monoclinic La$_{5}$V$_{2}$O$_{12}$ (space group C2), at 300 K
functional: r²SCAN+U
phonon thermal conductivity along the a axis: 2.6 W m⁻¹ K⁻¹
lattice thermal conductivity κ$_{l}$ in the b direction: 2.3 W m⁻¹ K⁻¹
κ$_{lat}$ (c axis): 1.9 W m⁻¹ K⁻¹

BaMnAsO6 (space group P312), at 300 K
functional: r²SCAN+U
remark: metallic, and in good metals electrons carry most of the heat; the lattice part leaves out scattering by electrons, so may be too high
κ$_{ph}$: 4.4 W m⁻¹ K⁻¹
lattice thermal conductivity κ$_{pure}$ of isotopically pure material: 4.4 W m⁻¹ K⁻¹
phonon thermal conductivity κ$_{ph}$ in grains of size 100 nm: 3.4 W m⁻¹ K⁻¹
phonon thermal diffusivity D$_{ph}$: 1.9 mm²/s
isochoric volumetric heat capacity: 2.28 MJ/(m³ K)
C$_{v}$-weighted anharmonic phonon linewidth as % of frequency: 2.3

monoclinic ZnP$_{2}$S$_{6}$ (space group C2/c), at 300 K
functional: DFT (r2SCAN)
κ$_{ph}$: 2.7 W m⁻¹ K⁻¹
lattice thermal conductivity κ$_{pure}$ of isotopically pure material: 2.7 W m⁻¹ K⁻¹
phonon thermal conductivity κ$_{ph}$ in grains of size 100 nm: 1.7 W m⁻¹ K⁻¹
phonon thermal diffusivity D$_{ph}$: 1.7 mm²/s
isochoric volumetric heat capacity: 1.59 MJ/(m³ K)
C$_{v}$-weighted anharmonic phonon linewidth as % of frequency: 2.3

Bi4Se3S3 (space group Pmc21), at 300 K
functional: r²SCAN+rVV10
phonon thermal conductivity along the a axis: 1.7 W m⁻¹ K⁻¹

wurtz-kesterite Li$_{2}$CoSnS$_{4}$, at 300 K
functional: DFT (r2SCAN)
κ$_{ph}$: 8.4 W m⁻¹ K⁻¹
lattice thermal conductivity κ$_{pure}$ of isotopically pure material: 8.6 W m⁻¹ K⁻¹
phonon thermal conductivity κ$_{ph}$ in grains of size 100 nm: 4.2 W m⁻¹ K⁻¹
phonon thermal diffusivity D$_{ph}$: 4.9 mm²/s
isochoric volumetric heat capacity: 1.72 MJ/(m³ K)
C$_{v}$-weighted anharmonic phonon linewidth as % of frequency: 1.1

GaAl2P3 (space group Cc), at 300 K
functional: DFT (r2SCAN)
κ$_{ph}$: 38 W m⁻¹ K⁻¹
lattice thermal conductivity κ$_{pure}$ of isotopically pure material: 39 W m⁻¹ K⁻¹
phonon thermal conductivity κ$_{ph}$ in grains of size 100 nm: 12 W m⁻¹ K⁻¹
phonon thermal diffusivity D$_{ph}$: 22 mm²/s
isochoric volumetric heat capacity: 1.69 MJ/(m³ K)
C$_{v}$-weighted anharmonic phonon linewidth as % of frequency: 0.40

triclinic CsSnSe$_{3}$ (space group P-1), at 300 K
functional: r²SCAN+rVV10
κ$_{ph}$: 0.73 W m⁻¹ K⁻¹
lattice thermal conductivity κ$_{pure}$ of isotopically pure material: 0.73 W m⁻¹ K⁻¹
phonon thermal conductivity κ$_{ph}$ in grains of size 100 nm: 0.59 W m⁻¹ K⁻¹
phonon thermal diffusivity D$_{ph}$: 0.61 mm²/s
isochoric volumetric heat capacity: 1.18 MJ/(m³ K)
C$_{v}$-weighted anharmonic phonon linewidth as % of frequency: 3.9

orthorhombic Rb$_{2}$S$_{5}$ (space group P2$_{1}$2$_{1}$2$_{1}$), at 300 K
functional: r²SCAN+rVV10
phonon thermal conductivity along the a axis: 0.43 W m⁻¹ K⁻¹
lattice thermal conductivity κ$_{l}$ in the b direction: 0.56 W m⁻¹ K⁻¹
κ$_{lat}$ (c axis): 0.33 W m⁻¹ K⁻¹

rhombohedral ZrSnO$_{3}$ (space group R-3), at 300 K
functional: r²SCAN+rVV10
κ$_{ph}$: 11 W m⁻¹ K⁻¹
lattice thermal conductivity κ$_{pure}$ of isotopically pure material: 11 W m⁻¹ K⁻¹
phonon thermal conductivity κ$_{ph}$ in grains of size 100 nm: 5.0 W m⁻¹ K⁻¹
phonon thermal diffusivity D$_{ph}$: 5.7 mm²/s
isochoric volumetric heat capacity: 1.94 MJ/(m³ K)
C$_{v}$-weighted anharmonic phonon linewidth as % of frequency: 2.1

CdBeS2 (space group Pmc21), at 300 K
functional: DFT (r2SCAN)
κ$_{ph}$: 11 W m⁻¹ K⁻¹
lattice thermal conductivity κ$_{pure}$ of isotopically pure material: 11 W m⁻¹ K⁻¹
phonon thermal conductivity κ$_{ph}$ in grains of size 100 nm: 4.8 W m⁻¹ K⁻¹
phonon thermal diffusivity D$_{ph}$: 6.0 mm²/s
isochoric volumetric heat capacity: 1.82 MJ/(m³ K)
C$_{v}$-weighted anharmonic phonon linewidth as % of frequency: 1.2

monoclinic In$_{4}$Se$_{3}$S$_{2}$ (space group C2/m), at 300 K
functional: r²SCAN+rVV10
remark: metallic, and in good metals electrons carry most of the heat; the lattice part leaves out scattering by electrons, so may be too high
κ$_{ph}$: 1.5 W m⁻¹ K⁻¹
lattice thermal conductivity κ$_{pure}$ of isotopically pure material: 1.5 W m⁻¹ K⁻¹
phonon thermal conductivity κ$_{ph}$ in grains of size 100 nm: 1.2 W m⁻¹ K⁻¹
phonon thermal diffusivity D$_{ph}$: 0.92 mm²/s
isochoric volumetric heat capacity: 1.63 MJ/(m³ K)
C$_{v}$-weighted anharmonic phonon linewidth as % of frequency: 3.0

tetragonal ordered Sr$_{0.5}$Ca$_{0.5}$Te$_{2}$ (space group P4/nbm), at 300 K
functional: r²SCAN+rVV10
κ$_{ph}$: 1.8 W m⁻¹ K⁻¹
lattice thermal conductivity κ$_{pure}$ of isotopically pure material: 1.8 W m⁻¹ K⁻¹
phonon thermal conductivity κ$_{ph}$ in grains of size 100 nm: 1.3 W m⁻¹ K⁻¹
phonon thermal diffusivity D$_{ph}$: 1.4 mm²/s
isochoric volumetric heat capacity: 1.24 MJ/(m³ K)
C$_{v}$-weighted anharmonic phonon linewidth as % of frequency: 2.3

In3Al5O12 (space group Ia-3d), at 600 K
functional: DFT (r2SCAN)
κ$_{ph}$: 2.5 W m⁻¹ K⁻¹
lattice thermal conductivity κ$_{pure}$ of isotopically pure material: 2.6 W m⁻¹ K⁻¹
phonon thermal conductivity κ$_{ph}$ in grains of size 100 nm: 2.4 W m⁻¹ K⁻¹
phonon thermal diffusivity D$_{ph}$: 0.70 mm²/s
isochoric volumetric heat capacity: 3.60 MJ/(m³ K)
C$_{v}$-weighted anharmonic phonon linewidth as % of frequency: 6.6

GaS2 (space group P-1), at 300 K
functional: r²SCAN+rVV10
κ$_{ph}$: 6.7 W m⁻¹ K⁻¹
lattice thermal conductivity κ$_{pure}$ of isotopically pure material: 6.7 W m⁻¹ K⁻¹
phonon thermal conductivity κ$_{ph}$ in grains of size 100 nm: 4.6 W m⁻¹ K⁻¹
phonon thermal diffusivity D$_{ph}$: 4.0 mm²/s
isochoric volumetric heat capacity: 1.65 MJ/(m³ K)
C$_{v}$-weighted anharmonic phonon linewidth as % of frequency: 1.7

monoclinic Ge$_{3}$SeS$_{2}$ (space group P2$_{1}$/m), at 600 K
functional: r²SCAN+rVV10
κ$_{ph}$: 1.0 W m⁻¹ K⁻¹
lattice thermal conductivity κ$_{pure}$ of isotopically pure material: 1.0 W m⁻¹ K⁻¹
phonon thermal conductivity κ$_{ph}$ in grains of size 100 nm: 0.96 W m⁻¹ K⁻¹
phonon thermal diffusivity D$_{ph}$: 0.55 mm²/s
isochoric volumetric heat capacity: 1.88 MJ/(m³ K)
C$_{v}$-weighted anharmonic phonon linewidth as % of frequency: 7.8

orthorhombic ZnPdPt$_{2}$O$_{6}$ (space group Cmmm), at 600 K
functional: DFT (r2SCAN)
phonon thermal conductivity along the a axis: 8.0 W m⁻¹ K⁻¹
lattice thermal conductivity κ$_{l}$ in the b direction: 6.2 W m⁻¹ K⁻¹
κ$_{lat}$ (c axis): 12 W m⁻¹ K⁻¹

rhombohedral ordered Hg$_{0.5}$Cd$_{0.5}$S (space group R3m), at 300 K
functional: r²SCAN+rVV10
phonon thermal conductivity along the a axis: 1.4 W m⁻¹ K⁻¹
lattice thermal conductivity κ$_{l}$ in the b direction: 1.4 W m⁻¹ K⁻¹
κ$_{lat}$ (c axis): 0.87 W m⁻¹ K⁻¹

trigonal Ni$_{2}$PdF$_{6}$ (space group P-31m), at 300 K
functional: r²SCAN+U
κ$_{ph}$: 9.9 W m⁻¹ K⁻¹
lattice thermal conductivity κ$_{pure}$ of isotopically pure material: 10 W m⁻¹ K⁻¹
phonon thermal conductivity κ$_{ph}$ in grains of size 100 nm: 6.4 W m⁻¹ K⁻¹
phonon thermal diffusivity D$_{ph}$: 3.4 mm²/s
isochoric volumetric heat capacity: 2.94 MJ/(m³ K)
C$_{v}$-weighted anharmonic phonon linewidth as % of frequency: 1.4

monoclinic WO$_{2}$F (space group C2/c), at 300 K
functional: r²SCAN+U
κ$_{ph}$: 12 W m⁻¹ K⁻¹
lattice thermal conductivity κ$_{pure}$ of isotopically pure material: 12 W m⁻¹ K⁻¹
phonon thermal conductivity κ$_{ph}$ in grains of size 100 nm: 10 W m⁻¹ K⁻¹
phonon thermal diffusivity D$_{ph}$: 5.5 mm²/s
isochoric volumetric heat capacity: 2.18 MJ/(m³ K)
C$_{v}$-weighted anharmonic phonon linewidth as % of frequency: 2.3

Sr3BiN (space group P63/mmc), at 600 K
functional: r²SCAN+rVV10
phonon thermal conductivity along the a axis: 0.85 W m⁻¹ K⁻¹
lattice thermal conductivity κ$_{l}$ in the b direction: 0.85 W m⁻¹ K⁻¹
κ$_{lat}$ (c axis): 3.0 W m⁻¹ K⁻¹

monoclinic HgCd$_{5}$O$_{6}$ (space group C2/m), at 300 K
functional: DFT (r2SCAN)
phonon thermal conductivity along the a axis: 4.1 W m⁻¹ K⁻¹
lattice thermal conductivity κ$_{l}$ in the b direction: 3.9 W m⁻¹ K⁻¹
κ$_{lat}$ (c axis): 4.0 W m⁻¹ K⁻¹

AlLa2S6Sc (space group P21/c, monoclinic), T = 600 K
functional: DFT (r2SCAN)
phonon thermal conductivity along the a axis: 1.2 W m⁻¹ K⁻¹
lattice thermal conductivity κ$_{l}$ in the b direction: 1.3 W m⁻¹ K⁻¹
κ$_{lat}$ (c axis): 1.5 W m⁻¹ K⁻¹

Sr2GeO4 (space group P21/c), at 600 K
functional: DFT (r2SCAN)
κ$_{ph}$: 1.3 W m⁻¹ K⁻¹
lattice thermal conductivity κ$_{pure}$ of isotopically pure material: 1.3 W m⁻¹ K⁻¹
phonon thermal conductivity κ$_{ph}$ in grains of size 100 nm: 1.2 W m⁻¹ K⁻¹
phonon thermal diffusivity D$_{ph}$: 0.50 mm²/s
isochoric volumetric heat capacity: 2.60 MJ/(m³ K)
C$_{v}$-weighted anharmonic phonon linewidth as % of frequency: 7.6

Ba3SiO (space group Pnma), at 300 K
functional: r²SCAN+rVV10
κ$_{ph}$: 1.5 W m⁻¹ K⁻¹
lattice thermal conductivity κ$_{pure}$ of isotopically pure material: 1.5 W m⁻¹ K⁻¹
phonon thermal conductivity κ$_{ph}$ in grains of size 100 nm: 1.2 W m⁻¹ K⁻¹
phonon thermal diffusivity D$_{ph}$: 1.2 mm²/s
isochoric volumetric heat capacity: 1.31 MJ/(m³ K)
C$_{v}$-weighted anharmonic phonon linewidth as % of frequency: 4.8
observed: thermal conductivity 1 W/(m K) (polycrystal, 87% dense, 300 K, less the electrons' part, laser flash)

monoclinic PdS$_{2}$ (space group C2/m), at 600 K
functional: r²SCAN+rVV10
phonon thermal conductivity along the a axis: 0.58 W m⁻¹ K⁻¹
lattice thermal conductivity κ$_{l}$ in the b direction: 15 W m⁻¹ K⁻¹
κ$_{lat}$ (c axis): 6.2 W m⁻¹ K⁻¹

Sr2YbSbO6 (space group P21/c), at 600 K
functional: DFT (r2SCAN)
phonon thermal conductivity along the a axis: 2.0 W m⁻¹ K⁻¹
lattice thermal conductivity κ$_{l}$ in the b direction: 1.9 W m⁻¹ K⁻¹
κ$_{lat}$ (c axis): 2.0 W m⁻¹ K⁻¹

orthorhombic BaNiC$_{2}$ (space group Amm2), at 300 K
functional: DFT (r2SCAN)
phonon thermal conductivity along the a axis: 9.2 W m⁻¹ K⁻¹
lattice thermal conductivity κ$_{l}$ in the b direction: 13 W m⁻¹ K⁻¹
κ$_{lat}$ (c axis): 13 W m⁻¹ K⁻¹

kukharenkoite-(La) (Ba$_{2}$La(CO$_{3}$)$_{3}$F), at 300 K
functional: DFT (r2SCAN)
κ$_{ph}$: 1.5 W m⁻¹ K⁻¹
lattice thermal conductivity κ$_{pure}$ of isotopically pure material: 1.6 W m⁻¹ K⁻¹
phonon thermal conductivity κ$_{ph}$ in grains of size 100 nm: 1.3 W m⁻¹ K⁻¹
phonon thermal diffusivity D$_{ph}$: 0.76 mm²/s
isochoric volumetric heat capacity: 2.04 MJ/(m³ K)

M-type ErTaO$_{4}$, at 300 K
functional: DFT (r2SCAN)
phonon thermal conductivity along the a axis: 7.0 W m⁻¹ K⁻¹
lattice thermal conductivity κ$_{l}$ in the b direction: 4.5 W m⁻¹ K⁻¹
κ$_{lat}$ (c axis): 6.8 W m⁻¹ K⁻¹

rhombohedral ordered Mg$_{0.5}$Cd$_{0.5}$Se (space group R3m), at 300 K
functional: r²SCAN+rVV10
κ$_{ph}$: 7.4 W m⁻¹ K⁻¹
lattice thermal conductivity κ$_{pure}$ of isotopically pure material: 7.7 W m⁻¹ K⁻¹
phonon thermal conductivity κ$_{ph}$ in grains of size 100 nm: 4.2 W m⁻¹ K⁻¹
phonon thermal diffusivity D$_{ph}$: 5.2 mm²/s
isochoric volumetric heat capacity: 1.43 MJ/(m³ K)
C$_{v}$-weighted anharmonic phonon linewidth as % of frequency: 1.4

MnGa4O8 (space group C2/m), at 600 K
functional: r²SCAN+U
phonon thermal conductivity along the a axis: 4.9 W m⁻¹ K⁻¹
lattice thermal conductivity κ$_{l}$ in the b direction: 12 W m⁻¹ K⁻¹
κ$_{lat}$ (c axis): 6.6 W m⁻¹ K⁻¹

tetragonal Ba$_{2}$ZrTe$_{2}$S$_{2}$ (space group I4/mmm), at 300 K
functional: r²SCAN+rVV10
phonon thermal conductivity along the a axis: 3.7 W m⁻¹ K⁻¹
lattice thermal conductivity κ$_{l}$ in the b direction: 3.7 W m⁻¹ K⁻¹
κ$_{lat}$ (c axis): 1.5 W m⁻¹ K⁻¹